DFT results

We ran PBEsol+D3(BJ) on zincblende AlN and found that its volume is 10.4 Å³ per atom. In the lab, AlN (P63mc) shows a volume of 10.43 Å³/atom (diffraction). We ran r2SCAN+rVV10 on TlAg₅Te₄ (No. 71) and found that its volume is 27.3 Å³ per atom. When LiCaN (No. 62) is calculated with r2SCAN, the volume is 14.1 Å³ per atom. We ran PBEsol on In₂AlN₃ (No. 156) (-3% isotropic strain within the (0001) plane) and found that its volume is 13.2 Å³ per atom. When MgZrZn2 (Fm-3m) is calculated with LDA, the volume is 16.2 Å³ per atom. When InSbS2 (C2/m) is calculated with PET-OMat-S (machine-learned potential), the volume is 27.6 Å³ per atom. We ran r2SCAN on Ba₃RhNb₄O₁₅ (No. 127) and found that its volume is 13.7 Å³ per atom. When Au₅Zn₃ (No. 123) (pressure: 20 GPa) is calculated with HSE06, the volume is 14.6 Å³ per atom. When Mg₆La₄LiAg (No. 42) is calculated with PBEsol, the volume is 26.2 Å³ per atom. We ran BEEF-vdW on Nb2GaC MAX phase (P63/mmc) and found that its volume is 14.6 Å³ per atom. When CaCdAsH (P63mc) is calculated with r2SCAN+D3(BJ), the volume is 19.8 Å³ per atom. When Pd4Ag3Al (I4/mmm) is calculated with r2SCAN, the volume is 15.6 Å³ per atom.